DFT results

LiBr3·2H2O (P1, #1) by DFT-HSE06 => calculated direct gap Eg^dir 3.17 eV
Tl2TeBr6 (P4/mnc, #128) by DFT-PBE => calculated direct gap Eg^dir 2.36 eV; vs lab value: optical gap = 2.06 eV (optical)
Be3SiB2 (I-42d, #122) by DFT-HSE06 => calculated direct gap Eg^dir 0.47 eV
Au3Rb5S4 (C2, #5) by DFT-HSE06 => calculated direct gap Eg^dir 3.36 eV
ReRbF5 (P4/mmm, #123) by r2SCAN+rVV10 => calculated direct gap Eg^dir 2.09 eV
TaFeBi (F-43m), no spin by r2SCAN+rVV10 => calculated direct gap Eg^dir 1.88 eV
Na4SnO3 (Cc) by DFT-PBE => calculated direct gap Eg^dir 2.04 eV
KNa5O3 (P3m1) by DFT-HSE06 => calculated direct gap Eg^dir 2.78 eV
Cr2F9 (P1, #1) by r2SCANh => calculated direct gap Eg^dir 0.57 eV, mass per unit volume 3.31 g/cc
BAs (P63mc) by DFT-HSE06 => calculated direct gap Eg^dir 3.24 eV; vs lab value: BAs (zinc blende, F-43m): smallest direct gap = 4.12 eV (300 K, spectroscopic ellipsometry)
HfAu2Tl2Se4 (P42/nnm, #134) by DFT-HSE06 => calculated direct gap Eg^dir 1.73 eV
BeBa2F6 (C2/c, #15) by DFT-HSE06 => calculated direct gap Eg^dir 9.38 eV